First-principles data

| Crystal | Space group | Case | Method | Remark | Result | experimental value |
|---|---|---|---|---|---|---|
| Zr2FeIr | P4/mmm | - | r²SCAN + SOC | - | magnetic polarization J (spin only) 0.16 T | - |
| Sc₃₉N₃₄ | No. 164 | face: (1 0 15) | r2SCAN meta-GGA | - | mean surface energy of the equilibrium morphology 1.90 J m⁻²; flatness of the crystal's equilibrium form 1.452; degree of elongation of the equilibrium particle shape 1; formation energy at a particle size of 5 nm -1.816 eV per atom | - |
| La₆Ge₃Se₁₄ | No. 143 | - | r²SCAN+rVV10 | - | La 5d electron count per atom (filled states) 1.7; La 4f electron count per atom (filled states) 0.2; occupied La 4f band center relative to the valence band maximum -1.76 eV; Ge 4s electron count per atom (filled states) 1.5; occupied Ge 4s band center relative to the valence band maximum -8.49 eV; Ge 4p electron count per atom (filled states) 2.1 | - |
| Na2BeGeO4 | P21/c | - | r2SCAN meta-GGA | - | static dielectric constant 7.0 | - |
| TaNbV | Fmm2 | - | r2SCAN meta-GGA | - | maximum local magnetic moment 1.24 μB; volume magnetization μ0M 0.00 T; magnitude of the spin polarization at the Fermi level 0.00 %; energy advantage of parallel spin alignment over the best alternative arrangement -36 meV per magnetic atom | - |
| NbAlCa₂O₆ | No. 225 | - | SevenNet-l3i5 (machine-learned potential) | - | mean atomic volume 11.7 A^3/atom | - |
| hafnium titanate | No. 2 | - | r2SCAN meta-GGA | - | constant-volume temperature coefficient of the bandgap at 300 K -0.57 meV/K; constant-volume zero-point band-gap renormalisation -631 meV; electron-phonon renormalization of the band gap at 300 K (fixed lattice) -721 meV | - |
| SrMgIr2Si | P4/nmm | - | PBEsol + SOC | - | Tc (μ* = 0.10) 0.00 K; Tc (μ* = 0.16) 0.00 K | - |
| melt-quenched amorphous In₄₀O₆₀ | - | substitutional vanadium on the In site | HSE06 hybrid DFT | this method failed its lab check; a learned potential made the glass | std. dev. of the +2/+1 charge transition level (above VBM, over sites) 0.39 eV | - |
| Sc₆SbAs₃S₂ | No. 12 | - | r2SCAN meta-GGA | - | absorptive part of the interband relative permittivity at 3 eV 10; absorptive part of the interband relative permittivity at 5 eV 8.4 | - |
| FeSeS | No. 14 | at 300 kelvin | r2SCAN meta-GGA | - | 50% quantile of the κL-weighted phonon frequency distribution 107 1/cm; 90% quantile of the κL-weighted phonon frequency distribution 213 1/cm | - |
| NiPd2Pt | P4mm | - | r2SCAN meta-GGA | - | absorptive part of the interband relative permittivity at 0.5 eV 132; absorptive part of the interband relative permittivity at 0.75 eV 70; absorptive part of the interband relative permittivity at 1 eV 46; absorptive part of the interband relative permittivity at 1.25 eV 32; absorptive part of the interband relative permittivity at 1.5 eV 28; absorptive part of the interband relative permittivity at 2 eV 17 | - |
| barium metasilicate | No. 15 | - | r2SCAN meta-GGA | - | calculated density 4.14 g/cm^3; energy above the convex hull of competing phases -20 meV atom⁻¹; crystal binding energy relative to isolated atoms 6.29 eV per atom | BaSiO3 (P212121): density 4.4 g/cm³ |
| C₁₈H₁₀N₂S₂ | No. 31 | - | r²SCAN+rVV10 shifted to the HSE06 gap | - | long-wavelength refractive index 2.03; optical dielectric constant 4.13; refractive index at a wavelength of 589 nm 2.15; birefringence in the long-wavelength limit 0.440; optical birefringence at 589 nm 0.528; constringence 10 | - |
| CuAu-ordered AlGaN₂ | No. 115 | hole carriers | HSE06 + SOC | - | 300 K Seebeck coefficient when doped to 1e+18 carriers per cubic centimeter 615 μV K⁻¹; 300 K Seebeck coefficient when doped to 1e+19 carriers per cubic centimeter 418 μV K⁻¹; 300 K Seebeck coefficient when doped to 1e+20 carriers per cubic centimeter 231 μV K⁻¹; 300 K Seebeck coefficient when doped to 1e+21 carriers per cubic centimeter 101 μV K⁻¹ | - |
| Nb₃LaO₈ | No. 51 | - | r2SCAN meta-GGA | - | ρ0λ 40.7 10⁻¹⁶ Ω m²; ρλ along the best axis 15.3 10⁻¹⁶ Ω m²; resistivity times electron mean free path along the axis where the product is largest 245.6 10⁻¹⁶ Ω m²; spin polarization P of the electric current (P < 0 for minority spin) 0.00 % | - |
| Sr2Co(BO3)2 | C2/m | - | GW (G₀W₀@r²SCAN) | - | calculated Eg^dir 4.46 eV; calculated Eg (with SOC) 4.46 eV; spectral weight of the quasiparticle peak at the VBM 0.72; Z_CBM 0.70 | band gap 3.5 eV (powder, UV-vis diffuse reflectance) |
| TaNS | No. 166 | - | r²SCAN+rVV10 | - | K0 68 GPa | - |
| D023 MnPd3 | I4/mmm | - | r2SCAN meta-GGA | - | absorptive part of the interband relative permittivity at 0.5 eV 71; absorptive part of the interband relative permittivity at 0.75 eV 62; absorptive part of the interband relative permittivity at 1 eV 50; absorptive part of the interband relative permittivity at 1.25 eV 41; absorptive part of the interband relative permittivity at 1.5 eV 27; absorptive part of the interband relative permittivity at 2 eV 19 | - |
| YLa₂Si₂ | No. 127 | - | r2SCAN meta-GGA | - | mean atomic volume 27.1 A^3/atom | - |
| ScCuBaS₃ | No. 63 | vacant Cu site, under the most favorable growth conditions for the defect | r²SCAN with HSE06 band edges | - | formation energy in the +1 charge state with the Fermi level at the valence band maximum 1.35 eV; formation energy in the 0 charge state with the Fermi level at the valence band maximum 0.80 eV; formation energy in the -1 charge state with the Fermi level at the valence band maximum 0.83 eV | - |
| SnIr₂LaP | No. 129 | - | r2SCAN meta-GGA | - | orbital-resolved DOS at EF for La 5d (eV⁻¹ per La atom) 0.45; orbital-resolved DOS at EF for La 4f (eV⁻¹ per La atom) 0.055; orbital-resolved DOS at EF for Ir 5d (eV⁻¹ per Ir atom) 0.26; orbital-resolved DOS at EF for Sn 5s (eV⁻¹ per Sn atom) 0.026; orbital-resolved DOS at EF for Sn 5p (eV⁻¹ per Sn atom) 0.24; orbital-resolved DOS at EF for P 3p (eV⁻¹ per P atom) 0.20 | - |
| Zr(0001) grown on Ti(0001) | - | - | r²SCAN+rVV10 | - | W_sep 3.88 J m⁻²; closest atomic contact across the interface 2.73 Å; work function of Zr minus that of Ti -0.352 eV | - |
| dititanium oxide | No. 63 | - | r2SCAN meta-GGA | - | mean atomic volume 12.0 A^3/atom | - |